Calculated properties

Q: What does DFT-r2SCAN give for Y2O2(SO4) [C2/c]?
A: The clamped-ion dielectric permittivity ε(∞) is 3.51, the ε_ion is 9.74, the refr. index is 1.87, the birefringence is 0.082, the sub-bandgap reflectance is 0.092 and the electronic contribution to the polarizability is 11.5 Å³ per formula unit.

Q: What does DFT-r2SCAN give for the (11-20) surface of Gd3CuSiS7 [P63] (ending in Gd (out of GdS) over Gd, S (out of GdS) and S)?
A: The calculated surface bandgap Eg is 1.03 eV.

Task: estimate the DFT-r2SCAN result for orthorhombic Ca2CuN2Rh [Pmmm].
Answer: CIELAB lightness 69, CIELAB a* 1, colour coordinate b* 8 and chroma in the CIE L*a*b* colour space 8

Q: What does DFT-PBEsol give for Cr3N2 [R-3m] (-0.8% uniaxial strain along [1-100])?
A: The softest optical mode frequency at q = 0 (negative if unstable) is 178.0 cm^-1.

Task: estimate the DFT-r2SCAN result for PbCm2Si2S8 [Cc].
Answer: VBM offset between the two spin channels 0.05 eV and opposite-spin CBM relative to the overall CBM 0.05 eV

Q: What does DFT-r2SCAN give for tetragonal GeW (001) [P4/mmm] (remark: on the second side of (001), next to Ge)?
A: The dissociative adsorption barrier of gas-phase H2O (r2SCAN) is 0.27 eV, the r²SCAN barrier height ΔE‡ for dissociating adsorbed H2O is 0.54 eV, the transition-state (TS) energy for H2O splitting at the r2SCAN level is 0.27 eV and the DFT-r2SCAN energy of side-by-side H2O dissociation products is -0.74 eV.

Q: What does r2SCAN+rVV10 give for Si2SeS3 [Cm]?
A: The effective mass of electrons is 0.90 m_0.

Q: What does DFT-r2SCAN give for Zr4CN [C2/m]?
A: The V/N is 16.8 Å³ per atom.

Q: What does DFT-HSE06 give for C on O's site in amorphous SnO2 (remark: this method missed its lab check; a learned potential made the glass)?
A: The standard deviation of the vertical -2 → -1 trap level above the valence band edge, taken over sites is 0.74 eV.

Q: What does DFT-r2SCAN give for monoclinic Lu2O7Si2 [P2_1/c]?
A: The root mean square displacement (RMSD) of O along the crystallographic a axis at 298 K is 0.086 angstrom, the root-mean-square displacement of oxygen atoms along b at 298 K is 0.085 angstrom and the 298 K rms displacement ⟨u_c²⟩^(1/2) of oxygen atoms is 0.087 angstrom.

Task: estimate the DFT-r2SCAN result for monoclinic Bi2CuO12Se4 [P2_1/c].
Answer: C44 27.2 GPa, C55 25.6 GPa, C66 17.8 GPa, C15 0.1 GPa, C25 0.7 GPa and C35 8.5 GPa

Task: estimate the DFT-HSE06 result for monoclinic HfLi2N6Zr3 [Cm].
Answer: V/N 11.7 Å³ per atom

Q: What does DFT-r2SCAN give for the point defect Ga_Ta in amorphous Ta28.57O71.43 (mean over sites, Fermi level at the valence band's top, against α-Ga and bcc Ta) (remark: the same calculation in HSE06 failed its lab check; a learned potential made the glass)?
A: The E_form for charge state 0 is 6.85 eV, the E_form for charge state -1 is 8.04 eV, the E_form for charge state -2 is 8.47 eV, the E_form for charge state -3 is 12.37 eV and the E_form for charge state -4 is 16.14 eV.

Q: What does DFT-PBEsol give for chalcopyrite AgAlS2 [I-42d]?
A: The calculated energy gap is 1.82 eV.
As measured, AgAlS2 (I-42d) has a band gap of 3.13 eV (chalcopyrite).

Q: What does DFT-HSE06 give for triclinic Br5Cl6Sb [P-1]?
A: The calculated energy gap is 2.54 eV.

Q: What does r2SCAN+rVV10 give for the monolayer WSi2N4/VSe2 interface?
A: The unrelaxed work of separation W_sep is 0.307 J/m2, the vertical separation dz at the interface is 3.40 angstrom, the work function Φ of the contact is 5.23 eV and the vacuum level with the sheet relative to that without it is -0.204 eV.

Task: estimate the DFT-r2SCAN result for Fe3Ni4 [Immm].
Answer: volume-normalized absorption cross section of a small nanosphere in water (400–700 nm) 13 μm²/μm³ and volume-normalized absorption cross section of a small nanosphere in water (700–1350 nm) 5.2 μm²/μm³

Task: estimate the DFT-r2SCAN result for orthorhombic Ca4Ni4Sn3 [Cmcm].
Answer: formation energy -0.46 eV atom⁻¹

Q: What does PET-MAD-S 1.6+D3(BJ) (machine-learned potential) give for AlTeAt [P-1]?
A: The V/N is 36.2 Å³ per atom.

Task: estimate the r2SCAN+rVV10 result for orthorhombic AgCl5GeTl2 [Cmc2_1].
Answer: formation energy -0.99 eV atom⁻¹

Task: estimate the r2SCAN+rVV10 result for Rb2GeS3 [C2/m].
Answer: V/N 29.9 Å³ per atom
As measured, it has a volume of 30.40 Å³/atom (296 K, diffraction).

Task: estimate the DFT-r2SCAN result for orthorhombic Ba2F8Hf [Pnma].
Answer: energy offset between the first and second valence bands 0.00 eV

Task: estimate the DFT-r2SCAN result for monoclinic Al2GaN3 [Cm] (temp. 300 K).
Answer: median phonon MFP for thermal transport 620 nm, median vg (heat carriers) 5.0 km/s and median relaxation time τ of the heat carriers 100 ps

Task: estimate the r2SCAN+rVV10 result for rock-salt HNa.
Answer: relative energy of the sphalerite-type modification 77 meV/atom

Task: estimate the DFT-r2SCAN result for tetragonal CaGe2Pt2 [P4/nmm].
Answer: bandwidth of hyperbolic dispersion 0.00 eV and average interband ε₂ between 800 and 2500 nm 40

Task: estimate the r2SCAN+rVV10 result for a Pt (111) (Fm-3m)/Ca4Bi2O (001) (I4/mmm) junction.
Answer: minimum distance across the interface d_min 2.76 angstrom and interface dipole Δ 2.57 eV

Q: What does r2SCAN + SOC give for conduction-band electrons in cubic Cs2F6InNa [Fm-3m]?
A: The thermoelectric power (TEP) at 300 K with doping of 1e+18 per cubic centimetre is -421 μV K⁻¹, the thermoelectric power (TEP) at 300 K with doping of 1e+19 per cubic centimetre is -229 μV K⁻¹ and the thermoelectric power (TEP) at 300 K with doping of 1e+20 per cubic centimetre is -78 μV K⁻¹.

Task: estimate the HISS result for orthorhombic KNaPdSe2 (110) [Cmc2_1] (7.1 Å thick).
Answer: surface ionization energy 4.34 eV

Q: What does DFT-r2SCAN give for tetragonal AsCrOW [P4/nmm]?
A: The d(log moment)/d(log volume) is 0.55 and the B is 106 GPa.

Task: estimate the DFT-r2SCAN result for monoclinic AlNaP3Sr2 [C2/m] (temp. 300 K).
Answer: lattice thermal conductivity κL of an individual 100 nm crystallite along the a axis 0.85 W/m·K, phonon thermal conductivity in the b direction inside one 100 nm grain 1.1 W/m·K and c-axis κph within one 100 nm crystallite 0.87 W/m·K

Task: estimate the r2SCAN+rVV10 result for orthorhombic Br5C2Ce4 [Immm].
Answer: transport spin polarization Pt 20 %

Task: estimate the r2SCAN with HSE06 band edges result for P vacancy in FePS [P21/c] (remark: further charges may be stable).
Answer: (0/1−) level relative to the valence band maximum 0.67 eV and (0/1−) level's depth below the conduction band minimum 0.53 eV